Computed values

Within r2SCAN + spin-orbit coupling, electrons in BaAg2SnSe2S2 (C2) (remark: The undoped crystal's own electrons and holes change the coefficient by 10 μV/K or more up to 10¹⁸ per cm³ at 900 K, and the second set's often at heavier doping and lower temperature too. Those values hang on the gap, and on giving electrons and holes the same relaxation time. r2SCAN usually makes a gap too narrow. HSE06 gives these bands a gap of 1.10 eV) is found to have a Seebeck coefficient S at T = 900 K and doping concentration 1e+18 cm⁻³ of -258 μV/K, a Seebeck coefficient S at T = 900 K and doping concentration 1e+19 cm⁻³ of -304 μV/K, a Seebeck coefficient S at T = 900 K and doping concentration 1e+20 cm⁻³ of -147 μV/K and a Seebeck coefficient S at T = 900 K and doping concentration 1e+21 cm⁻³ of -73 μV/K. ZnAgZrMg (F-43m, #216) was studied in r²SCAN, where its shear modulus G equals 42.1 GPa, its modulus of elasticity equals 110 GPa, its Poisson's ratio equals 0.31, its crystallographic density D_x equals 6.57 g cm⁻³, its modulus of hydrostatic compression equals 95.8 GPa and its universal anisotropy factor A_U equals 1.4. Within HSE, Sn3Ge19Si4 (C2, #5) is found to have a computed band gap of 0.92 eV. Co3TbB2 (P6/mmm, #191) was studied in r²SCAN, where its mean atomic volume equals 10.8 Å³/atom. In the lab, it shows a volume of 11.07 Å³/atom (diffraction). NaZnAs (P4/nmm) was studied in HSE, where its mean atomic volume equals 20.5 Å³/atom. Within perturbation theory (r2SCAN+U), O1-NiO2 (P-3m1, #164) (temperature: 600, bands: hse06, carriers: electrons, doping: 19) is found to have a clamped-ion permittivity ε_∞ used for AMSET transport calculations of 9.0. Within r2SCAN+rVV10, Im-3m Mo(110) on top of R-3m CdCN2(01-12) is found to have a shortest nearest-neighbour distance across the interface of 2.13 Å and an interface dipole of 1.16 eV. Within GGA-PBEsol, CsPuCO5 (P63/mmc) is found to have a frequency of the lowest Γ-point optical mode (negative values denote imaginary frequencies) of 37.51 cm⁻¹. Ag2RbFrTe2 (P-3m1, #164) was studied in r2SCAN+rVV10, where its electron effective mass in the ab plane equals 0.088 m_e and its effective electron mass in the c direction equals 0.35 m_e. Within r2SCAN with HSE06 band edges, antisite Ca on the Te sublattice (CaTe) in CaBa2TeO6 (Fm-3m, #225) is found to have a double acceptor level (-/2-) above E_v of 2.07 eV, a double acceptor level (-/2-) below E_c of 3.15 eV, a transition level (3-/4-) above E_v of 2.67 eV and a transition level (3-/4-) below E_c of 2.55 eV. Within PET-OMat-S (machine-learned potential), ordered W0.5Mo0.5Pt (Pmmm, #47) is found to have a B_0 of 272 GPa. the interface of LaScxY1−xO3 (x = 0.75) with LaScxIn1−xO3 (x = 0.5), coherently strained to (001)-oriented LaSc0.5In0.5O3 was studied in a dielectric-dependent hybrid + spin-orbit coupling (remark: this method failed a lab check: barrier for electrons), where its barrier height for electrons going from LaSc0.75Y0.25O3 to LaSc0.5In0.5O3 equals 0.191 eV. a-Sn13Ge18Sb6Se63 was studied in r2SCAN+rVV10 (remark: a learned potential made the glass), where its clamped-ion relative permittivity equals 8.16 and its static dielectric constant equals 15.9. C8H8N2S (P-1, #2) was studied in r2SCAN+rVV10, where its energy above the convex hull equals 224 meV per atom, its cohesive energy of the solid equals 4.89 eV per atom and its crystallographic density D_x equals 1.46 g cm⁻³. Ca-site Pr (PrCa) in brownmillerite-type Al2Ca2O5 (in the growth that favours it most) was studied in r2SCAN with HSE06 band edges, where its formation energy (charge +1, Fermi level at VBM) equals -3.06 eV, its formation energy (charge -1, Fermi level at VBM) equals 6.33 eV, its formation energy (charge -2, Fermi level at VBM) equals 11.53 eV and its formation energy (charge -3, Fermi level at VBM) equals 16.92 eV. SnPt3Rh2 (Fddd, #70) was studied in HSE, where its computed band gap equals 0.00 eV.